First-principles data

| crystal | space group | method | result | experiment |
|---|---|---|---|---|
| GaZr<sub>2</sub>Te<sub>4</sub> | C2/m, no. 12 | r2SCAN+rVV10 | E above hull 108 meV/atom; cohesive energy (E<sub>coh</sub>) 4.39 eV/atom; Fermi-level density of states 0.39 per eV per atom; unrenormalized Sommerfeld coefficient γ<sub>0</sub> 6.37 mJ/(mol K²); theoretical density 5.91 g/cm^3; formation energy per atom including spin-orbit coupling -0.810 eV/atom | - |
| PdZn<sub>3</sub> | I4/mmm, no. 139 | r²SCAN | E above hull 19 meV/atom; cohesive energy (E<sub>coh</sub>) 2.49 eV/atom; Fermi-level density of states 0.27 per eV per atom; unrenormalized Sommerfeld coefficient γ<sub>0</sub> 2.56 mJ/(mol K²); theoretical density 9.07 g/cm^3 | - |
| NiRhS<sub>4</sub> | P2<sub>1</sub>/c, no. 14 | r²SCAN | E above hull 48 meV/atom; cohesive energy (E<sub>coh</sub>) 4.10 eV/atom; Fermi-level density of states 0.46 per eV per atom; unrenormalized Sommerfeld coefficient γ<sub>0</sub> 6.54 mJ/(mol K²); theoretical density 5.19 g/cm^3 | - |
| WMo3 | C2/m | r²SCAN | E above hull 2 meV/atom; cohesive energy (E<sub>coh</sub>) 6.22 eV/atom; Fermi-level density of states 0.49 per eV per atom; unrenormalized Sommerfeld coefficient γ<sub>0</sub> 4.68 mJ/(mol K²); theoretical density 12.47 g/cm^3; formation energy per atom including spin-orbit coupling 0.004 eV/atom | - |
| Mn<sub>5</sub>Sb<sub>4</sub> | I4/m, no. 87 | r²SCAN | E above hull 68 meV/atom; cohesive energy (E<sub>coh</sub>) 3.07 eV/atom; Fermi-level density of states 0.31 per eV per atom; unrenormalized Sommerfeld coefficient γ<sub>0</sub> 6.48 mJ/(mol K²); theoretical density 6.25 g/cm^3; formation energy per atom including spin-orbit coupling -0.144 eV/atom | - |
| FrNaIn<sub>2</sub>Bi<sub>2</sub> | P-3m1, no. 164 | r2SCAN+rVV10 | E above hull 21 meV/atom; Fermi-level density of states 0.20 per eV per atom; unrenormalized Sommerfeld coefficient γ<sub>0</sub> 2.82 mJ/(mol K²); theoretical density 6.81 g/cm^3; formation energy per atom including spin-orbit coupling -0.355 eV/atom | - |
| Mg<sub>3</sub>Ag<sub>7</sub>Zn<sub>2</sub> | I4/mmm, no. 139 | r²SCAN | E above hull 14 meV/atom; cohesive energy (E<sub>coh</sub>) 2.47 eV/atom; Fermi-level density of states 0.28 per eV per atom; unrenormalized Sommerfeld coefficient γ<sub>0</sub> 8.0 mJ/(mol K²); theoretical density 7.83 g/cm^3 | - |
| PdPt<sub>2</sub>Zn<sub>3</sub> | P4/mmm, no. 123 | r²SCAN | E above hull 5 meV/atom; cohesive energy (E<sub>coh</sub>) 3.94 eV/atom; Fermi-level density of states 0.20 per eV per atom; unrenormalized Sommerfeld coefficient γ<sub>0</sub> 2.82 mJ/(mol K²); theoretical density 13.63 g/cm^3; formation energy per atom including spin-orbit coupling -0.599 eV/atom | - |
| InTe | P4/m, no. 83 | r2SCAN+rVV10 | E above hull 128 meV/atom; cohesive energy (E<sub>coh</sub>) 2.89 eV/atom; Fermi-level density of states 0.26 per eV per atom; unrenormalized Sommerfeld coefficient γ<sub>0</sub> 1.24 mJ/(mol K²); theoretical density 5.53 g/cm^3; formation energy per atom including spin-orbit coupling -0.306 eV/atom | InTe (I4/mcm): formation enthalpy = -71.2 kJ/mol (298.15 K, direct synthesis in a calorimetric bomb); InTe (tetragonal, I4/mcm): density = 6.29 g/cm³ |
| Ba<sub>3</sub>Al<sub>2</sub>Si<sub>2</sub> | Immm, no. 71 | r²SCAN | E above hull 0.0 meV/atom; cohesive energy (E<sub>coh</sub>) 3.69 eV/atom; Fermi-level density of states 0.39 per eV per atom; unrenormalized Sommerfeld coefficient γ<sub>0</sub> 6.44 mJ/(mol K²); theoretical density 3.91 g/cm^3 | - |
| LaPdBi | P6<sub>3</sub>/mmc, no. 194 | r2SCAN+rVV10 | E above hull 63 meV/atom; cohesive energy (E<sub>coh</sub>) 4.77 eV/atom; Fermi-level density of states 0.12 per eV per atom; unrenormalized Sommerfeld coefficient γ<sub>0</sub> 0.84 mJ/(mol K²); theoretical density 9.56 g/cm^3; formation energy per atom including spin-orbit coupling -1.003 eV/atom | - |
| Sc2MgS | R3m | r²SCAN | E above hull 77 meV/atom; cohesive energy (E<sub>coh</sub>) 4.18 eV/atom; Fermi-level density of states 0.75 per eV per atom; unrenormalized Sommerfeld coefficient γ<sub>0</sub> 7.08 mJ/(mol K²); theoretical density 2.78 g/cm^3 | - |
| ScCo2SiB | I4mm | r²SCAN | E above hull 22 meV/atom; cohesive energy (E<sub>coh</sub>) 5.49 eV/atom; Fermi-level density of states 0.36 per eV per atom; unrenormalized Sommerfeld coefficient γ<sub>0</sub> 4.20 mJ/(mol K²); theoretical density 5.77 g/cm^3 | - |
| La<sub>2</sub>Ni<sub>3</sub>IrGa<sub>4</sub> | P-4m2, no. 115 | r²SCAN | E above hull 8 meV/atom; cohesive energy (E<sub>coh</sub>) 4.66 eV/atom; Fermi-level density of states 0.65 per eV per atom; unrenormalized Sommerfeld coefficient γ<sub>0</sub> 15.3 mJ/(mol K²); theoretical density 8.70 g/cm^3; formation energy per atom including spin-orbit coupling -0.631 eV/atom | - |
| Hf<sub>3</sub>FeAl<sub>3</sub>Ge<sub>2</sub> | P-62m, no. 189 | r²SCAN | E above hull 38 meV/atom; cohesive energy (E<sub>coh</sub>) 5.22 eV/atom; Fermi-level density of states 0.53 per eV per atom; unrenormalized Sommerfeld coefficient γ<sub>0</sub> 11.16 mJ/(mol K²); theoretical density 9.13 g/cm^3; formation energy per atom including spin-orbit coupling -0.527 eV/atom | - |
| BaCa<sub>2</sub>MgAg<sub>4</sub> | R-3m, no. 166 | r²SCAN | E above hull 79 meV/atom; cohesive energy (E<sub>coh</sub>) 2.63 eV/atom; Fermi-level density of states 0.57 per eV per atom; unrenormalized Sommerfeld coefficient γ<sub>0</sub> 10.64 mJ/(mol K²); theoretical density 5.12 g/cm^3 | - |
| Zr<sub>8</sub>C<sub>3</sub>N<sub>3</sub>S<sub>2</sub> | P-3m1, no. 164 | r²SCAN | E above hull 82 meV/atom; cohesive energy (E<sub>coh</sub>) 7.11 eV/atom; Fermi-level density of states 0.27 per eV per atom; unrenormalized Sommerfeld coefficient γ<sub>0</sub> 10.1 mJ/(mol K²); theoretical density 6.52 g/cm^3 | - |
| MnPdTe<sub>6</sub> | R-3, no. 148 | r2SCAN+rVV10 | E above hull 124 meV/atom; cohesive energy (E<sub>coh</sub>) 3.03 eV/atom; Fermi-level density of states 0.46 per eV per atom; unrenormalized Sommerfeld coefficient γ<sub>0</sub> 8.72 mJ/(mol K²); theoretical density 7.49 g/cm^3; formation energy per atom including spin-orbit coupling -0.163 eV/atom | - |
| Cu<sub>5</sub>Au<sub>4</sub>Zn | C2/m, no. 12 | r²SCAN | E above hull 11 meV/atom; cohesive energy (E<sub>coh</sub>) 3.54 eV/atom; Fermi-level density of states 0.30 per eV per atom; unrenormalized Sommerfeld coefficient γ<sub>0</sub> 7.0 mJ/(mol K²); theoretical density 13.71 g/cm^3; formation energy per atom including spin-orbit coupling -0.090 eV/atom | - |
| Ta<sub>2</sub>PdS<sub>5</sub> | Cmcm, no. 63 | r2SCAN+rVV10 | E above hull 60 meV/atom; cohesive energy (E<sub>coh</sub>) 5.54 eV/atom; Fermi-level density of states 0.05 per eV per atom; unrenormalized Sommerfeld coefficient γ<sub>0</sub> 0.88 mJ/(mol K²); theoretical density 6.32 g/cm^3; formation energy per atom including spin-orbit coupling -0.970 eV/atom | - |
| Ta<sub>6</sub>VPd | I4/mmm, no. 139 | r²SCAN | E above hull 71 meV/atom; cohesive energy (E<sub>coh</sub>) 7.12 eV/atom; Fermi-level density of states 0.74 per eV per atom; unrenormalized Sommerfeld coefficient γ<sub>0</sub> 14.00 mJ/(mol K²); theoretical density 15.12 g/cm^3; formation energy per atom including spin-orbit coupling -0.063 eV/atom | - |
| CuMn<sub>5</sub>S<sub>8</sub> | F-43m, no. 216 | r²SCAN | E above hull 19 meV/atom; cohesive energy (E<sub>coh</sub>) 3.98 eV/atom; Fermi-level density of states 0.42 per eV per atom; unrenormalized Sommerfeld coefficient γ<sub>0</sub> 13.9 mJ/(mol K²); theoretical density 3.92 g/cm^3 | - |
| La<sub>2</sub>CoPtN | P4/mmm, no. 123 | r²SCAN | E above hull 135 meV/atom; cohesive energy (E<sub>coh</sub>) 5.60 eV/atom; Fermi-level density of states 0.33 per eV per atom; unrenormalized Sommerfeld coefficient γ<sub>0</sub> 3.90 mJ/(mol K²); theoretical density 9.18 g/cm^3; formation energy per atom including spin-orbit coupling -0.968 eV/atom | - |
| Au7GaBi2 | P-4m2 | r²SCAN | E above hull 80 meV/atom; cohesive energy (E<sub>coh</sub>) 3.11 eV/atom; Fermi-level density of states 0.35 per eV per atom; unrenormalized Sommerfeld coefficient γ<sub>0</sub> 8.3 mJ/(mol K²); theoretical density 14.88 g/cm^3; formation energy per atom including spin-orbit coupling 0.042 eV/atom | - |